Simulation summary

When La5Sb4S (space group #87) is calculated with r2SCAN+rVV10, the modulus of rigidity (G) is 35.2 GPa, the modulus of elasticity is 88.5 GPa, the ν is 0.26, the ρ is 6.12 g/cm3, the bulk modulus −V(∂P/∂V) is 61.2 GPa and the universal elastic anisotropy (AU) is 1.5.
We ran DFT (r2SCAN) on AlGa7Si8O28 (space group #1) and found that its modulus of rigidity (G) is 73 GPa and its modulus of elasticity is 185 GPa.
When Zn11Y3 (space group #71) is calculated with DFT (r2SCAN), the modulus of rigidity (G) is 40.9 GPa, the modulus of elasticity is 106 GPa, the ν is 0.29, the ρ is 6.71 g/cm3, the bulk modulus −V(∂P/∂V) is 84.5 GPa and the universal elastic anisotropy (AU) is 1.9.
When Y2CaO4 (space group #62) is calculated with DFT (r2SCAN), the modulus of rigidity (G) is 64 GPa and the modulus of elasticity is 159 GPa.
We ran DFT (r2SCAN) on Sn4Ni2LaSr (space group #38) and found that its modulus of rigidity (G) is 36.7 GPa, its modulus of elasticity is 94.3 GPa, its ν is 0.28, its ρ is 7.10 g/cm3, its bulk modulus −V(∂P/∂V) is 72.0 GPa and its universal elastic anisotropy (AU) is 0.30.
We ran r2SCAN+rVV10 on SnBaS2 (space group #14) and found that its modulus of rigidity (G) is 17.1 GPa, its modulus of elasticity is 43.9 GPa, its ν is 0.28, its ρ is 4.62 g/cm3, its bulk modulus −V(∂P/∂V) is 31.3 GPa and its universal elastic anisotropy (AU) is 1.2. In experiments on SnBaS2 (P21/c), the density is 4.65 g/cm³ (monoclinic, calculated from X-ray cell).
When Sc3Ga4 (space group Immm) is calculated with DFT-PBEsol, the modulus of rigidity (G) is 56 GPa and the modulus of elasticity is 137 GPa.
When SnSb3 (space group #166) is calculated with r2SCAN+rVV10, the modulus of rigidity (G) is 20.4 GPa, the modulus of elasticity is 51.2 GPa, the ν is 0.25, the ρ is 6.72 g/cm3, the bulk modulus −V(∂P/∂V) is 29.4 GPa and the universal elastic anisotropy (AU) is 2.4.
When WB4 (space group #194) is calculated with DFT (r2SCAN), the modulus of rigidity (G) is 230 GPa, the modulus of elasticity is 552 GPa, the ν is 0.20, the ρ is 9.13 g/cm3, the bulk modulus −V(∂P/∂V) is 297 GPa and the universal elastic anisotropy (AU) is 0.53. As measured, WB4 (hexagonal hP10, P63/mmc) has a bulk modulus of 262.5 GPa (single crystal, 295 K, single-crystal X-ray diffraction under pressure to 54 GPa).
When CuRh9Ti2 (space group #123) is calculated with DFT (r2SCAN), the modulus of rigidity (G) is 124 GPa, the modulus of elasticity is 318 GPa, the ν is 0.29, the ρ is 10.9 g/cm3, the bulk modulus −V(∂P/∂V) is 249 GPa and the universal elastic anisotropy (AU) is 0.60.
We ran DFT (r2SCAN) on AlGaMn (space group #38) and found that its modulus of rigidity (G) is 65.8 GPa, its modulus of elasticity is 160 GPa, its ν is 0.21, its ρ is 5.16 g/cm3, its bulk modulus −V(∂P/∂V) is 90.3 GPa and its universal elastic anisotropy (AU) is 1.7.
When Y6ZrO12 (space group R-3) is calculated with DFT (r2SCAN), the modulus of rigidity (G) is 73.9 GPa, the modulus of elasticity is 192 GPa, the ν is 0.30, the ρ is 5.17 g/cm3, the bulk modulus −V(∂P/∂V) is 159 GPa and the universal elastic anisotropy (AU) is 0.03.